Calculated properties

monoclinic Ba4NS (C2/m)
functional: r2SCAN+rVV10
log moment slope with log volume: -1.41
hydrostatic bulk modulus: 18.7 GPa

rhombohedral SmKS2 (R-3m)
functional: r2SCAN meta-GGA
lattice thermal conductivity in its best direction at 300 K by the Boltzmann equation in r2SCAN: 4.96 W/(m K)

Ba2ZnSn2 (C2/m)
functional: r2SCAN meta-GGA
elastic constant (C44): 30.4 GPa
elastic constant (C55): 18.8 GPa
elastic constant (C66): 19.7 GPa
elastic constant (C15): -0.8 GPa
elastic constant (C25): 0.0 GPa
elastic constant (C35): -3.2 GPa

MgTi8S16 (P-3m1)
functional: r2SCAN+rVV10
width of hyperbolic range: 0.20 eV
mean interband ε2 from 800 to 2500 nm: 4.9

hexagonal SnScN (P-6m2)
functional: PET-MAD-S 1.6 (machine-learned potential)
remark: without LO-TO splitting
highest zone-center phonon frequency: 516 cm⁻¹

orthorhombic NiSO4 (Pnma)
functional: HSE06 hybrid DFT
sizes of the largest moments within atomic spheres (Ni): 1.74 μB
experimental value: NiSO4 (orthorhombic, Cmcm): ordered moment 2.1 μB (for Ni, 4.2 K)

K4Ce3HfSe8 (R-3m)
functional: r2SCAN+rVV10
resistivity times mean free path along worst axis: 114 ×10⁻¹⁶ Ω m²
spin polarisation of current: 64 %

tetragonal Co5Ta4As5 (I-4), p-type transport
functional: r2SCAN + spin-orbit coupling
remark: The undoped crystal's own electrons and holes change the coefficient by 10 μV/K or more up to 10¹⁹ per cm³ at 900 K, and the second set's often at heavier doping and lower temperature too. Those values, of which some even have their sign reversed, hang on the gap, and on giving electrons and holes the same relaxation time. r2SCAN usually makes a gap too narrow. HSE06 gives these bands a gap of 1.81 eV; The holes are so heavy that they may hop rather than move in bands, which the calculation assumes
Seebeck coefficient at 300 K (doping 1e+18 per cm³): 790 μV/K
Seebeck coefficient at 300 K (doping 1e+19 per cm³): 592 μV/K
Seebeck coefficient at 300 K (doping 1e+20 per cm³): 394 μV/K
Seebeck coefficient at 300 K (doping 1e+21 per cm³): 199 μV/K

cubic HfAg3Te4 (P-43m)
functional: r2SCAN+rVV10
interband ε2 (0.5 eV): 11
interband ε2 (0.75 eV): 3.5
interband ε2 (1 eV): 4.6
interband ε2 (1.25 eV): 2.6
interband ε2 (1.5 eV): 1.4
interband ε2 (2 eV): 0.26

layered CoLiO2
functional: BEEF-vdW
bulk modulus: 145 GPa
experimental value: bulk modulus 149 GPa (powder, high-pressure X-ray diffraction)

a-Ge31Te41.4Se27.6
functional: r2SCAN+D3
remark: a learned potential made the glass
formation energy: -0.039 eV/atom

O3-ScNaO2
functional: r2SCAN meta-GGA
field gradient Vzz (Na): -0.80 ×10²¹ V/m²
field gradient's asymmetry (Na): 0.00
quadrupole coupling size (Na): 2.02 MHz
highest NQR line (Na): 1.01 MHz
field gradient Vzz (Sc): 2.49 ×10²¹ V/m²
field gradient's asymmetry (Sc): 0.00

tetragonal Al2SiTe (I-42d)
functional: HSEsol
calculated least direct gap: 1.49 eV
density: 3.36 g/cm³
energy above competing phases: 41 meV/atom

MgNb2O6 (Pbcn)
functional: r2SCAN meta-GGA
highest polar longitudinal frequency: 905 cm-1

CuAu-I-type MnPt(101) on top of orthorhombic NdRhO3(011)
functional: r2SCAN+rVV10
shortest distance across: 1.90 Å
interface dipole: 1.50 eV

Ag5GaAl (Cmcm)
functional: r2SCAN meta-GGA
mean Bader charge (Ag): -0.31 e
mean Bader charge (Ga): 0.31 e
mean Bader charge (Al): 1.22 e

amorphous Si67Al28Sr5 oxynitride with 56% N
functional: r2SCAN+rVV10
remark: a learned potential made the glass
density: 3.033 g/cm³
Young's modulus: 167.356 GPa
mean coordination of the cations: 4.225
mean bond length: 1.839 Å
formation energy: -1.930 eV/atom

orthorhombic MnSr3N3 (Cmcm)
functional: r2SCAN meta-GGA
gap slope with pressure: 6.7 meV/GPa
calculated gap slope with log volume: -0.52 eV
calculated least direct gap slope with log volume: 0.77 eV
log moment slope with log volume: 0.70
hydrostatic bulk modulus: 77.2 GPa

LaAlIrO6 (P-31c)
functional: r2SCAN meta-GGA
electrons per atom (filled shells, La 5d): 1.0
band centre from the valence band top (filled shells, La 5d): -3.46 eV
electrons per atom (filled shells, La 4f): 0.2
band centre from the valence band top (filled shells, La 4f): -2.30 eV
electrons per atom (filled shells, Al 3p): 0.6
band centre from the valence band top (filled shells, Al 3p): -4.37 eV

monoclinic VMgBr4 (P2/m)
functional: r2SCAN+U+rVV10
field gradient Vzz (Mg): 0.099 ×10²¹ V/m²
field gradient's asymmetry (Mg): 0.33
quadrupole coupling size (Mg): 0.477 MHz
highest NQR line (Mg): 0.140 MHz
field gradient Vzz (V): -0.119 ×10²¹ V/m²
field gradient's asymmetry (V): 0.84

cubic IrScMgGe (F-43m)
functional: PET-OMat-S (machine-learned potential)
shear modulus (Hill average): 31.62 GPa
Young's modulus (Hill average): 87.12 GPa
elastic constant C11: 126.6 GPa
elastic constant C12: 114.4 GPa
elastic constant C44: 78.58 GPa
Poisson's ratio (Hill average): 0.377

tetragonal GaLaSrO4 (I4mm)
functional: GW (G₀W₀@r2SCAN)
quasiparticle weight at valence top: 0.77
quasiparticle weight at conduction bottom: 0.83

tetragonal Ga2GeTe (I-42d), interstitial tellurium
functional: r2SCAN+rVV10 with HSE06 band edges
remark: further charges may be stable
transition level above valence band (0/-2): 1.03 eV
transition level below conduction band (0/-2): 0.11 eV

rhombohedral AlInSbAs (R3m), neutral indium vacancy
functional: r2SCAN+rVV10
change of the net moment by a vacancy: 0.95 μB